Benchmark for 1T-TiS2 (P-3m1)

Volume: measured: 19.14 Å³/atom (diffraction); 18.96 Å³/atom (diffraction) | calculated: LDA 17.26 Å³/atom; LAK 20.73 Å³/atom; r²SCAN-L 20.04 Å³/atom; r2SCAN 20.2 Å³/atom; PBE0 22 Å³/atom; BEEF-vdW 21.18 Å³/atom; PBE 22.09 Å³/atom; revTPSS 19.74 Å³/atom; optB86b-vdW 18.83 Å³/atom; rVV10 19.53 Å³/atom; PET-OMATPES (a learned potential that was trained on r²SCAN), at its own relaxed structure and not DFT's 20.24 Å³/atom; PBE+D3(BJ) 17.91 Å³/atom; rev-vdW-DF2 18.67 Å³/atom; PBEsol 18.28 Å³/atom
Static dielectric constant: measured: 80.1 (in the basal plane, lattice plus electronic part, without free carriers, infrared reflectivity) | calculated: r²SCAN and r²SCAN+rVV10 107
Formation energy: measured: -97.3 kcal/mol, or -1.41 eV/atom (formation enthalpy, α, 298 K); -407 kJ/mol, or -1.406 eV/atom (formation enthalpy, powder, thermochemical tables of Kubaschewski et al.) | calculated: PBEsol -1.351 eV/atom; r²SCAN-L -1.468 eV/atom; revPBE+D3 -1.364 eV/atom; r²SCAN+rVV10 -1.515 eV/atom; PBE+D3 -1.343 eV/atom; HSE06+D3 -1.47 eV/atom; PBE -1.305 eV/atom; LDA -1.479 eV/atom; revTPSS -1.35 eV/atom; SCAN+rVV10 -1.576 eV/atom; r2SCAN -1.502 eV/atom; MACE-MPA-0 (a learned potential that was trained on PBE), at its own relaxed structure and not DFT's -1.279 eV/atom; PET-MAD (a learned potential that was trained on r²SCAN), at its own relaxed structure and not DFT's -1.503 eV/atom; HSE06 -1.46 eV/atom
Bulk modulus: measured: 45.9 GPa | calculated: r²SCAN+D3(BJ) 44.09 GPa; r²SCAN+rVV10 42 GPa; vdW-DF2 35.98 GPa; r²SCAN+D4 39 GPa; rev-vdW-DF2 41.63 GPa; LDA 51.67 GPa
Lattice constant c: measured: 5.695 Å (CdI2 type, single crystal, X-ray diffraction) | calculated: LDA 5.436 Å; r²SCAN0 6.033 Å; r2SCAN 5.964 Å; vdW-DF3-opt2 5.622 Å; HSE06+D3 5.5 Å; r²SCAN+D4 5.79 Å; PBE 6.556 Å; vdW-DF-cx 5.606 Å; PBE+D3 5.526 Å; vdW-DF2 5.968 Å; HSE06 6.518 Å; r²SCAN+D3 5.698 Å; PBEsol 5.636 Å; PBE0 6.548 Å
Heat capacity at 300 K: measured: 67.9 J/(mol K) (heat capacity, 298.15 K); 67.91 J/(mol K) (heat capacity, A (low-temperature solid), 298 K); 67.35 J/(mol K) (heat capacity, 298.15 K, adiabatic calorimetry); 16.231 cal/(mol K) (heat capacity, α, 298 K) | calculated: r²SCAN+rVV10 68.1 J/(K mol TiS2)
Lattice constant a: measured: 3.41 Å (trigonal C6, 298 K) | calculated: HSE06 3.407 Å; vdW-DF2 3.521 Å; LDA 3.316 Å; r2SCAN 3.426 Å; optB88-vdW 3.417 Å; PBE 3.416 Å; HSE06+D3 3.357 Å; PBEsol 3.352 Å; PBE0 3.412 Å; rev-vdW-DF2 3.386 Å; r²SCAN0 3.419 Å; LAK 3.467 Å; revPBE+D3 3.333 Å; r²SCAN+D4 3.414 Å
Band gap: measured: 0.2 eV (approximate, degenerate semiconductor); 0.7 eV (optical gap, C6, 298 K, Ti1+xS2, x near 0); 0.3 eV (CdI2 type, single crystal); 0.17 eV (1T) | calculated: BEEF-vdW 0.09 eV; AM05 0.00 eV; GW (G0W0@r²SCAN) 0.66 eV; r2SCAN 0.22 eV; HISS 0.96 eV; PBE0 1.38 eV; r²SCAN-L 0.18 eV; GW (G0W0@HSE06) 0.77 eV; PBEsol 0.00 eV; PBE+D3(BJ) 0.00 eV; HSE06 0.62 eV; HSE03 0.44 eV; LDA 0.00 eV; PBE 0.00 eV
Thermal expansion at 300 K: measured: 19.4 10⁻⁶/K (C6 (CdI2 type), along c, 298 K, near-stoichiometric, slightly Ti-rich) | calculated: r²SCAN+rVV10 21 10⁻⁶/K
Electronic dielectric constant: measured: 13.7 (in the basal plane, infrared reflectivity) | calculated: r²SCAN and r²SCAN+rVV10 16.1; r²SCAN+rVV10 shifted to the HSE06 gap 14; r²SCAN+rVV10 and r²SCAN 16.1; an independent-particle absorption spectrum (r²SCAN+D4, shifted to HSE06's gap), by independent particles 13.68; r2SCAN 16.1; HSE06 11.9